Computed values

When ordered Na0.5Li0.5O in P63/mmc is calculated with r²SCAN+D4, the atomic volume is 10.0 Å^3/atom.
We ran PBEsol on RhZn7 in Fm-3m and found that its atomic volume is 13.5 Å^3/atom.
We ran r²SCAN on RaIn4Se7 in P31 and found that its atomic volume is 32.0 Å^3/atom.
We ran PET-OMat-S (machine-learned potential) on Ag2AuRbS2 in C2/m (biaxially strained by +0.8% in the (010) plane) and found that its atomic volume is 31.2 Å^3/atom.
When MoSi2-type AlAu2 in I4/mmm is calculated with LDA, the atomic volume is 15.9 Å^3/atom.
We ran r²SCAN on CuPdP2O7 in C2 and found that its atomic volume is 12.0 Å^3/atom.
When Na3S8Sc3Te in R-3m is calculated with r²SCAN, the atomic volume is 21.8 Å^3/atom.
When Sb2Se5Si2Te in P1 (P = 1 GPa) is calculated with rVV10, the atomic volume is 27.4 Å^3/atom.
We ran LDA on AlNbW in I4mm and found that its atomic volume is 16.0 Å^3/atom.
We ran r²SCAN on NY5 in R-3m and found that its atomic volume is 26.9 Å^3/atom.
When BaLaNbO6Sr in P222 is calculated with r²SCAN, the atomic volume is 15.8 Å^3/atom.
We ran r²SCAN+rVV10 on Pt17Te31 in P3m1 and found that its atomic volume is 24.4 Å^3/atom.
When Sc6Ni16Ge7 in Fm-3m is calculated with r²SCAN, the atomic volume is 13.3 Å^3/atom.
We ran r²SCAN on lanthanum magnesium pentaborate (LaMgB5O10) in P21/c and found that its atomic volume is 9.3 Å^3/atom. Experiment gives LaMgB5O10 (P21/c) a volume of 9.40 Å³/atom (diffraction).
We ran PBEsol on MoTi in Fd-3m and found that its atomic volume is 15.5 Å^3/atom.
When AlB4N5 in I-4m2 (biaxially strained by -1.5% in the (100) plane) is calculated with LAK, the atomic volume is 6.6 Å^3/atom.
We ran SevenNet-l3i5 (machine-learned potential) on HfInLiPd in F-43m and found that its atomic volume is 17.3 Å^3/atom.
When La3Pd4Al4 in I-43m is calculated with r²SCAN, the atomic volume is 21.8 Å^3/atom.
We ran HSE06 on BaCdNaSb in P4/nmm and found that its atomic volume is 33.6 Å^3/atom.
When Li2O8TaTi3 in P4332 is calculated with PBEsol, the atomic volume is 10.7 Å^3/atom.
When IrNb2Zn in Pmmm is calculated with r²SCAN, the atomic volume is 15.8 Å^3/atom.
We ran LDA on F2INa in P63/mmc and found that its atomic volume is 19.2 Å^3/atom.
We ran r²SCAN on In3NbTe2 in I4/mmm and found that its atomic volume is 29.2 Å^3/atom.
When barium diselenide (BaSe2) in C2/c is calculated with r²SCAN+rVV10, the atomic volume is 33.0 Å^3/atom. Experiment gives BaSe2 (C2/c) a volume of 33.10 Å³/atom (diffraction).
When Bi7C12Fe8La21 in Fm-3m is calculated with r²SCAN, the atomic volume is 24.0 Å^3/atom. Measurements on it find a volume of 23.34 Å³/atom (293 K, diffraction).
When AsBi5 in Cm is calculated with HSE06+D3(BJ), the atomic volume is 31.0 Å^3/atom.
When AlMgRh2 in Fm-3m is calculated with N12, the atomic volume is 13.7 Å^3/atom.
When Rh5SnZn4 in P4/mmm is calculated with r²SCAN, the atomic volume is 14.0 Å^3/atom.
When Nb3SeI4Br3 in P3m1 is calculated with r²SCAN+rVV10, the atomic volume is 29.1 Å^3/atom.
When YRh4Al3 in R-3m is calculated with r²SCAN, the atomic volume is 15.0 Å^3/atom.
We ran HSE06+D3(BJ) on HfS6Ti2 in C2/m and found that its atomic volume is 19.1 Å^3/atom.
We ran r²SCAN+rVV10 on As2AuRb5 in P63/mmc and found that its atomic volume is 37.5 Å^3/atom.